formula & space group & method & remark & result & measured \\
\hline
GaAlSbAs & R3m & r2SCAN+rVV10 & - & isochoric heat capacity C$_{V}$ at T = 50 K 30.0 J/(mol K); isochoric heat capacity C$_{V}$ at T = 100 K 57.6 J/(mol K); isochoric heat capacity C$_{V}$ at T = 200 K 83.2 J/(mol K); isochoric heat capacity C$_{V}$ at T = 298 K 91.6 J/(mol K); isochoric heat capacity C$_{V}$ at T = 600 K 97.6 J/(mol K); isochoric heat capacity C$_{V}$ at T = 1000 K 98.8 J/(mol K) & - \\
Y8IrZn2 & C2/m & r2SCAN & - & hull distance 49 meV/atom; atomisation energy per atom 4.23 eV atom⁻¹; total DOS at the Fermi energy 0.54 per eV per atom; band value of the electronic specific heat coefficient 14.0 mJ/(mol K²); mass density 5.85 g/cm3; energy of formation including the spin-orbit interaction -0.316 eV atom⁻¹ & - \\
strontium cobalt vanadate (SrCo2V2O8) & I4$_{1}$cd & r2SCAN+U & - & phonon entropy at 50 K 18 J/(mol K); phonon entropy at 100 K 69 J/(mol K); phonon entropy at 200 K 177 J/(mol K); phonon entropy at 298 K 266 J/(mol K); phonon entropy at 600 K 458 J/(mol K); phonon entropy at 1000 K 615 J/(mol K) & - \\
La3In3Al & C2/m & r2SCAN & - & hull distance 23 meV/atom; atomisation energy per atom 3.85 eV atom⁻¹; total DOS at the Fermi energy 0.51 per eV per atom; band value of the electronic specific heat coefficient 8.40 mJ/(mol K²); mass density 6.22 g/cm3 & - \\
AgSb$_{2}$TeSe$_{3}$ & R$\bar{3}$m & r2SCAN+rVV10 & - & hull distance 78 meV/atom; atomisation energy per atom 2.91 eV atom⁻¹; total DOS at the Fermi energy 0.43 per eV per atom; band value of the electronic specific heat coefficient 7.07 mJ/(mol K²); mass density 5.94 g/cm3; energy of formation including the spin-orbit interaction -0.139 eV atom⁻¹ & - \\
T′-phase lanthanum cuprate (La2CuO4) & - & PBEsol+DMFT & - & γ$_{el}$ 2.702 mJ/(mol K²) & - \\
CuAg2Au9 & P4/mmm & r2SCAN & - & hull distance 9 meV/atom; atomisation energy per atom 3.41 eV atom⁻¹; total DOS at the Fermi energy 0.27 per eV per atom; band value of the electronic specific heat coefficient 7.6 mJ/(mol K²); mass density 16.72 g/cm3; energy of formation including the spin-orbit interaction -0.047 eV atom⁻¹ & - \\
CuZnCoF$_{6}$ & C2/c & r2SCAN+U & - & phonon entropy at 50 K 14.4 J/(mol K); phonon entropy at 100 K 55.8 J/(mol K); phonon entropy at 200 K 145.8 J/(mol K); phonon entropy at 298 K 217.8 J/(mol K); phonon entropy at 600 K 361.8 J/(mol K); phonon entropy at 1000 K 473.4 J/(mol K) & - \\
Ag$_{4}$Au$_{2}$Bi$_{3}$ & C2/m & r2SCAN & - & hull distance 137 meV/atom; atomisation energy per atom 2.70 eV atom⁻¹; total DOS at the Fermi energy 0.37 per eV per atom; band value of the electronic specific heat coefficient 7.83 mJ/(mol K²); mass density 11.97 g/cm3; energy of formation including the spin-orbit interaction 0.122 eV atom⁻¹ & - \\
Ni$_{3}$BeSi$_{4}$ & R$\bar{3}$m & PBEsol+DMFT at 600 K with a fixed double counting & - & magnetic-ion contribution to the states at the poorer edge of the DMFT gap (0 if there is no gap or a wide band sets it) 0.00 %; electronic heat capacity coefficient by DMFT 6.4 mJ/(mol K²) & - \\
Zr$_{6}$Pb$_{2}$O & P4/mnc & r2SCAN, harmonic & - & r2SCAN ratio of the top to the bottom of the first phonon gap (1 if gapless) 1.31; DFT-r2SCAN zero point energy 29.6 meV/atom; vibrational entropy S$_{vib}$ at 298 K (r2SCAN) 323.1 J/(mol K) & - \\
Cu6Zn3Ga2 & C2/m & r2SCAN & - & hull distance 87 meV/atom; atomisation energy per atom 3.08 eV atom⁻¹; total DOS at the Fermi energy 0.20 per eV per atom; band value of the electronic specific heat coefficient 5.1 mJ/(mol K²); mass density 8.27 g/cm3 & - \\
ZnO–ZrO$_{2}$ glass (70 mol% ZnO, 30 mol% ZrO$_{2}$) & - & r2SCAN+rVV10 & a learned potential made the glass & vibrational entropy at 300 K 2.69 k_B per atom; zero-point vibrational energy (ZPVE) 60.4 meV/atom & - \\
amorphous W63Ir37 & - & r2SCAN & a learned potential made the glass; some cells are partly ordered & vibrational entropy at 300 K 4.63 k_B per atom; zero-point vibrational energy (ZPVE) 25.1 meV/atom & - \\
Ti3NbFe4 & P4/mmm & r2SCAN & - & hull distance 58 meV/atom; atomisation energy per atom 5.03 eV atom⁻¹; total DOS at the Fermi energy 0.68 per eV per atom; band value of the electronic specific heat coefficient 12.80 mJ/(mol K²); mass density 6.90 g/cm3 & - \\
VNi12Si3 & P4/mmm & r2SCAN & - & hull distance 5 meV/atom; atomisation energy per atom 5.04 eV atom⁻¹; total DOS at the Fermi energy 0.30 per eV per atom; band value of the electronic specific heat coefficient 11.4 mJ/(mol K²); mass density 8.29 g/cm3 & - \\
Al$_{0.52}$Hf$_{0.38}$Si$_{0.1}$O$_{0.7}$N$_{0.7}$ glass & - & r2SCAN+rVV10 & a learned potential made the glass & vibrational entropy at 300 K 1.91 k_B per atom; zero-point vibrational energy (ZPVE) 83.8 meV/atom & - \\
La2Au4ZnGe3 & P-4m2 & r2SCAN & - & hull distance 0.0 meV/atom; atomisation energy per atom 4.14 eV atom⁻¹; total DOS at the Fermi energy 0.36 per eV per atom; band value of the electronic specific heat coefficient 8.5 mJ/(mol K²); mass density 10.77 g/cm3; energy of formation including the spin-orbit interaction -0.696 eV atom⁻¹ & - \\
Rb2Ti(IO3)6 & R-3 & r2SCAN & - & phonon entropy at 50 K 86 J/(mol K); phonon entropy at 100 K 235 J/(mol K); phonon entropy at 200 K 486 J/(mol K); phonon entropy at 298 K 680 J/(mol K); phonon entropy at 600 K 1088 J/(mol K); phonon entropy at 1000 K 1418 J/(mol K) & - \\
TaVMo$_{14}$ & Cmmm & r2SCAN & - & hull distance 7 meV/atom; atomisation energy per atom 5.77 eV atom⁻¹; total DOS at the Fermi energy 0.48 per eV per atom; band value of the electronic specific heat coefficient 18.2 mJ/(mol K²); mass density 10.47 g/cm3; energy of formation including the spin-orbit interaction -0.060 eV atom⁻¹ & - \\
Ta$_{2}$VB$_{3}$O$_{12}$ & I4$_{1}$/amd & harmonic phonons in HSE06 (as a correction to r2SCAN's) & - & first phononic band gap edge ratio ω$_{top}$/ω$_{bottom}$ from HSE06 (1 when there is no gap) 1.01; ZPE (HSE06) 103.2 meV/atom; vibrational entropy at 298 K (HSE06) 203 J/(mol K); HSE06 harmonic constant-volume heat capacity C$_{V}$ at 298 K 263 J/(mol K) & - \\
Sc$_{6}$Pt$_{2}$C & P2$_{1}$/c & r2SCAN & - & hull distance 23 meV/atom; atomisation energy per atom 5.66 eV atom⁻¹; total DOS at the Fermi energy 0.88 per eV per atom; band value of the electronic specific heat coefficient 18.54 mJ/(mol K²); mass density 6.39 g/cm3; energy of formation including the spin-orbit interaction -0.869 eV atom⁻¹ & - \\
Y$_{6}$Pt$_{13}$Al$_{4}$ & Im$\bar{3}$m & r2SCAN & - & equilibrium volume at 300 K 18.72 A^3/atom; crystal density (300 K) 12.26 g/cm3; B$_{static}$ 157 GPa; volumetric elastic modulus at 0 K 155 GPa; volumetric elastic modulus at 300 K 151 GPa; isobaric heat capacity at 300 K 557 J/(mol K) & volume = 18.30 Å³/atom (293 K, diffraction) \\
CaSbF5 & P21/c & r2SCAN & - & isochoric heat capacity C$_{V}$ at T = 50 K 36.4 J/(mol K); isochoric heat capacity C$_{V}$ at T = 100 K 82.6 J/(mol K); isochoric heat capacity C$_{V}$ at T = 200 K 133.0 J/(mol K); isochoric heat capacity C$_{V}$ at T = 298 K 152.6 J/(mol K); isochoric heat capacity C$_{V}$ at T = 600 K 168.7 J/(mol K); isochoric heat capacity C$_{V}$ at T = 1000 K 172.2 J/(mol K) & - \\
VSn$_{3}$S$_{8}$ & P3m1 & PBEsol+DMFT & - & γ$_{el}$ 59.84 mJ/(mol K²) & - \\
Zr$_{2}$Sb & I4/mmm & r2SCAN, harmonic & - & r2SCAN ratio of the top to the bottom of the first phonon gap (1 if gapless) 1; DFT-r2SCAN zero point energy 27.7 meV/atom; vibrational entropy S$_{vib}$ at 298 K (r2SCAN) 107.1 J/(mol K) & - \\
V$_{2}$Au & Fmmm & PBEsol+DMFT & - & γ$_{el}$ 7.956 mJ/(mol K²) & - \\
HfZrGe$_{2}$As$_{2}$ & P4mm & r2SCAN & - & hull distance 64 meV/atom; atomisation energy per atom 5.02 eV atom⁻¹; total DOS at the Fermi energy 0.31 per eV per atom; band value of the electronic specific heat coefficient 4.38 mJ/(mol K²); mass density 8.36 g/cm3; energy of formation including the spin-orbit interaction -0.765 eV atom⁻¹ & - \\
SrYMgIn & P4mm & r2SCAN & - & hull distance 58 meV/atom; atomisation energy per atom 2.85 eV atom⁻¹; total DOS at the Fermi energy 0.51 per eV per atom; band value of the electronic specific heat coefficient 4.84 mJ/(mol K²); mass density 4.28 g/cm3 & - \\
yttrium orthovanadate (YVO4) & I4$_{1}$/amd & r2SCAN & - & average linear CTE at 300 K 3.814 ×10⁻⁶ K⁻¹; heat-capacity-weighted average of the mode Grüneisen parameters at 300 K 0.691; C$_{p}$ at 300 K 110.76 J/(mol K); entropy (298.15 K) 113.04 J/(mol K) & linear thermal expansion coefficient = 7.3 10⁻⁶/K, heat capacity = 115 J/(mol K) (zircon, 298 K) \\
La$_{3}$Pt$_{2}$P$_{4}$ & C2/m & r2SCAN & - & hull distance 127 meV/atom; atomisation energy per atom 5.47 eV atom⁻¹; total DOS at the Fermi energy 0.41 per eV per atom; band value of the electronic specific heat coefficient 8.82 mJ/(mol K²); mass density 8.20 g/cm3; energy of formation including the spin-orbit interaction -1.380 eV atom⁻¹ & - \\
Mg$_{2}$Pt$_{3}$Zn & Cmmm & r2SCAN & - & hull distance 2 meV/atom; atomisation energy per atom 4.48 eV atom⁻¹; total DOS at the Fermi energy 0.21 per eV per atom; band value of the electronic specific heat coefficient 2.94 mJ/(mol K²); mass density 12.92 g/cm3; energy of formation including the spin-orbit interaction -0.786 eV atom⁻¹ & - \\